DFT results

Within hybrid DFT (HSE06), Cs2SnSb2 (Ibam) is found to have a lattice parameter a of 8.161 Å, a b of 15.64 Å, a c lattice constant of 7.535 Å, a ρ of 4.338 g/cm^3, an average distance from each atom to its closest neighbor of 3.286 Å and an average distance from Sn to its 4 nearest neighbors of 2.843 Å. Within DFT (r2SCAN), CoSiV (R3̄m, No. 166) is found to have a lattice parameter a of 3.747 Å and a c lattice constant of 19.69 Å. Measurements on MgAl2O4 (Fd-3m) find a = 8.08 Å. MgAl2O4 spinel (Fd-3m) was studied in r2SCAN0, where its lattice parameter a equals 8.030 Å. Experiment gives Cs2MgSe8Sn3 (P212121) a = 7.905, b = 12.766, c = 18.474 Å (293 K, diffraction, on the paper's own axes). Within BEEF-vdW, Cs₂MgSe₈Sn₃ (P2₁2₁2₁, No. 19) is found to have a lattice parameter a of 8.141 Å, a b of 13.663 Å and a c lattice constant of 18.993 Å. I₂Sr₂Te (P3̄m1, No. 164) (-1% (0001) biaxial strain) was studied in HSE06+D3, where its lattice parameter a equals 4.709 Å, its c lattice constant equals 11.11 Å, its ρ equals 4.332 g/cm^3, its average distance from each atom to its closest neighbor equals 3.283 Å, its shortest Sr–neighbor distance in the first coordination shell equals 3.269 Å and its largest Sr–ligand distance in the first coordination shell equals 3.340 Å. Ta2Nb2VN5 (P-6m2) (-1.5% biaxial strain in the (0001) plane) was studied in DFT (r2SCAN), where its lattice parameter a equals 2.872 Å, its c lattice constant equals 14.24 Å, its ρ equals 10.91 g/cm^3, its average distance from each atom to its closest neighbor equals 2.176 Å, its shortest V–neighbor distance in the first coordination shell equals 2.111 Å and its largest V–ligand distance in the first coordination shell equals 2.111 Å. C substituting for B in HfCo2B2 (I4/mmm) (1 in 10) was studied in DFT (r2SCAN), where its lattice parameter a equals 3.426 Å, its c lattice constant equals 8.451 Å, its ⟨d_NN⟩ (dopant site, 5-fold coordination) equals 2.003 Å and its ΔV_atom/V_atom equals -0.826 %. Within DFT (r2SCAN), CaBiO3 (R3) is found to have a lattice parameter a of 5.881 Å, a c lattice constant of 14.83 Å, a ρ of 6.662 g/cm^3, an average distance from each atom to its closest neighbor of 2.179 Å, a shortest O–neighbor distance in the first coordination shell of 2.076 Å and a largest O–ligand distance in the first coordination shell of 2.355 Å. Within DFT (r2SCAN), Pd replacing Ni (site 1 of 4) in MgNi₈Sc₃ (Cm, No. 8) (1 in every 24 substituted) is found to have a lattice parameter a of 8.359 Å, a b of 4.826 Å, a c lattice constant of 8.431 Å, a ⟨d_NN⟩ (dopant site, 6-fold coordination) of 2.506 Å and a ΔV_atom/V_atom of 1.239 %. CuHg2GaS4 (I-4) was studied in DFT (r2SCAN), where its lattice parameter a equals 5.663 Å, its c lattice constant equals 10.97 Å, its ρ equals 6.258 g/cm^3 and its average distance from each atom to its closest neighbor equals 2.363 Å. In the lab, LuN (Fm-3m) shows a = 4.766 Å (rock-salt). rock-salt LuN was studied in revPBE+D3, where its lattice parameter a equals 4.717 Å. O₈TiV₂W (Cmmm, No. 65) was studied in DFT (r2SCAN), where its lattice parameter a equals 6.495 Å, its b equals 6.594 Å and its c lattice constant equals 5.873 Å. YInGe2O7 (C2) (+1% biaxial strain in the (001) plane) was studied in DFT (r2SCAN), where its lattice parameter a equals 6.948 Å, its b equals 9.020 Å, its c lattice constant equals 4.851 Å, its ρ equals 5.143 g/cm^3, its average distance from each atom to its closest neighbor equals 1.831 Å and its shortest O–neighbor distance in the first coordination shell equals 1.743 Å. Experiment gives HgS (phase not stated) a density of 8.1 g/cm³ (given as specific gravity). Within DFT (r2SCAN), HgS (P4₂/mnm, No. 136) is found to have a lattice parameter a of 7.199 Å, a c lattice constant of 4.221 Å, a ρ of 7.064 g/cm^3, an average distance from each atom to its closest neighbor of 2.515 Å and an average distance from S to its 4 nearest neighbors of 2.574 Å. Within DFT (r2SCAN), Ge replacing C in C₄N₄PtZn (P4₂/mcm, No. 132) (1 in every 16 substituted) is found to have a lattice parameter a of 5.388 Å, a c lattice constant of 13.62 Å, an average distance from the dopant atom to the nearest neighboring atom of 1.628 Å and a ΔV_atom/V_atom of 2.497 %. Within DFT (r2SCAN), B₃W₂ (Cmcm, No. 63) is found to have a lattice parameter a of 3.217 Å, a b of 19.01 Å, a c lattice constant of 3.067 Å, a ρ of 14.17 g/cm^3, an average distance from each atom to its closest neighbor of 2.008 Å and an average distance from B to its 2 nearest neighbors of 1.808 Å. As measured, unstrained AgAlSe2 (chalcopyrite, I-42d) has a = 5.96 Å (300 K) and a density of 5.07 g/cm³ (X-ray). Within hybrid DFT (HSE06), chalcopyrite AgAlSe₂ (I4̄2d, No. 122) (uniaxial [110] strain of -0.8%) is found to have a lattice parameter a of 5.980 Å, a c lattice constant of 11.04 Å, a ρ of 4.929 g/cm^3, an average distance from each atom to its closest neighbor of 2.462 Å, a shortest Ag–neighbor distance in the first coordination shell of 2.665 Å and a largest Ag–ligand distance in the first coordination shell of 2.669 Å. Within DFT (r2SCAN), Cd replacing In (site 1 of 2) in In₃O₂Y₉ (P3̄m1, No. 164) (1 in every 6 substituted) is found to have a lattice parameter a of 6.809 Å, a c lattice constant of 8.358 Å, a ⟨d_NN⟩ (dopant site, 12-fold coordination) of 3.404 Å and a ΔV_atom/V_atom of -0.068 %. Within DFT (r2SCAN), Pt replacing Pd in MnP-type PdSi (Pnma, No. 62) (1 in every 16 substituted) is found to have a lattice parameter a of 5.598 Å, a b of 3.444 Å, a c lattice constant of 6.134 Å, a ⟨d_NN⟩ (dopant site, 10-fold coordination) of 2.672 Å and a ΔV_atom/V_atom of 0.148 %. In experiments on La2MgTiO6 (P21/c), a = 5.564 Å (powder XRD, on the paper's own axes). Within revPBE, La2MgTiO6 (P21/c) is found to have a lattice parameter a of 5.613 Å, a b of 5.704 Å, a c lattice constant of 9.747 Å and a β angle of 125.06 °. AsMoP (C2/m, No. 12) was studied in DFT (r2SCAN), where its lattice parameter a equals 8.801 Å, its b equals 3.258 Å and its c lattice constant equals 7.608 Å. When Si3Ti5 (P63/mcm) is measured, a = 7.444 Å (hexagonal). Within DFT (r2SCAN), D88 Si₃Ti₅ is found to have a lattice parameter a of 7.445 Å and a c lattice constant of 5.112 Å. LaMnSbO6 (P312) (-1% biaxial strain in the (0001) plane) was studied in DFT (PBEsol), where its lattice parameter a equals 5.071 Å, its c lattice constant equals 5.238 Å, its ρ equals 5.859 g/cm^3, its average distance from each atom to its closest neighbor equals 1.964 Å, its shortest Mn–neighbor distance in the first coordination shell equals 1.895 Å and its largest Mn–ligand distance in the first coordination shell equals 1.895 Å. As measured, GeP2Zn (I-42d) has a = 5.465, c = 10.771 Å (chalcopyrite). chalcopyrite GeP₂Zn (I4̄2d, No. 122) was studied in DFT (PBE), where its lattice parameter a equals 5.500 Å and its c lattice constant equals 10.842 Å.